First-principles data

Within r2SCANh, InSe [I4/mmm] is found to have a magnetic moment of 0.00 μB per atom.
FeCoIrAl [F-43m, #216] was studied in DFT (r2SCAN), where its magnetic moment equals 1.25 μB per atom.
RbMnP3O9 [Pnma, #62] was studied in r2SCAN+U, where its magnetic moment equals 0.00 μB per atom.
La3Ni [P2_1/m, #11] was studied in DFT (r2SCAN), where its magnetic moment equals 0.08 μB per atom.
Within DFT (r2SCAN), Sc2ZrCo [Pnma, #62] is found to have a magnetic moment of 0.00 μB per atom.
Mn2As [Pm, #6] was studied in DFT (r2SCAN), where its magnetic moment equals 0.00 μB per atom.
Within r2SCAN+rVV10, MgZnSe2 [Pmn2_1, #31] is found to have a magnetic moment of 0.00 μB per atom.
Within DFT (r2SCAN), MgPtGa2 [Cmcm, #63] is found to have a magnetic moment of 0.00 μB per atom.
Heusler Co2MnGe was studied in r2SCAN+rVV10, where its magnetic moment equals 1.25 μB per atom. When it is measured, the saturation moment per atom is 1.272 μB (polycrystal, saturation magnetisation from M-H loops at 5 K).
Within DFT (r2SCAN), Fe2Co4AlSi [P4/mmm, #123] is found to have a magnetic moment of 1.38 μB per atom. As measured, Co2FeAl0.5Si0.5 (alloy, Heusler, Fm-3m) has a saturation moment per atom of 1.38 μB (epitaxial film, SQUID magnetometry).
MgBeC [R3m, #160] was studied in vdW-DF3-opt2, where its magnetic moment equals 0.00 μB per atom.
Hf3CuO [Cmcm, #63] was studied in DFT (r2SCAN), where its magnetic moment equals 0.00 μB per atom.
Si3As2 [P63/mmc] was studied in DFT (r2SCAN), where its magnetic moment equals 0.00 μB per atom.
Within r2SCAN+rVV10, Ba6AlSb2 [P-62m, #189] is found to have a magnetic moment of 0.09 μB per atom.
ZnGaGeN3 [C222, #21] was studied in DFT (r2SCAN), where its magnetic moment equals 0.00 μB per atom.
Within DFT (r2SCAN), ScMnSi2 [Pbam, #55] is found to have a magnetic moment of 0.00 μB per atom.
orthorhombic perovskite LaCrO3 was studied in r2SCAN+U, where its magnetic moment equals 0.00 μB per atom.
Within PBEsol+SOC, VCo3Al2 [P4/mmm, #123] (-1.2% uniaxial strain parallel to [001]) is found to have a magnetic moment of 0.35 μB per atom.
A (010) slab of AgCo2NiF8 (~10 Å thick, indexed on the ordered crystal's axes, outermost F replaced by Cl) was studied in HISS, where its magnetic moment equals 0.66 μB per atom.
ZrCoPd2 [Pbcm] was studied in DFT (r2SCAN), where its magnetic moment equals 0.00 μB per atom.
Within DFT (r2SCAN), TlMnNpS4 [P2_1/m, #11] is found to have a magnetic moment of 1.00 μB per atom.
Within DFT (r2SCAN), Mg2Cd3S5 [Imm2] is found to have a magnetic moment of 0.00 μB per atom.
AgVP2O7 [P2_1/c, #14] was studied in r2SCAN+U, where its magnetic moment equals 0.18 μB per atom.
Ca2LaNi3Pt6 [R-3m, #166] was studied in DFT (r2SCAN), where its magnetic moment equals 0.13 μB per atom.
Within r2SCAN+rVV10, SiTe [C2/m] is found to have a magnetic moment of 0.00 μB per atom.
V2Sn3Se10 [C2/m] was studied in DFT (LDA), where its magnetic moment equals 0.10 μB per atom.
Ti2IrCo [R-3m] was studied in HSE12s, where its magnetic moment equals 0.00 μB per atom.
MAB phase Mn2AlB2 was studied in DFT (r2SCAN), where its magnetic moment equals 0.00 μB per atom.
Within DFT (r2SCAN), La8CoIrAu2 [P2/m, #10] is found to have a magnetic moment of 0.00 μB per atom.
Within DFT (r2SCAN), Yb2AmTaO6 [P2_1/c, #14] is found to have a magnetic moment of 0.60 μB per atom.
Ba2BiFeSe5 [Pnma, #62] was studied in r2SCAN+rVV10, where its magnetic moment equals 0.00 μB per atom.
Cs2SeO3 [P-3m1] was studied in DFT (r2SCAN), where its magnetic moment equals 0.00 μB per atom.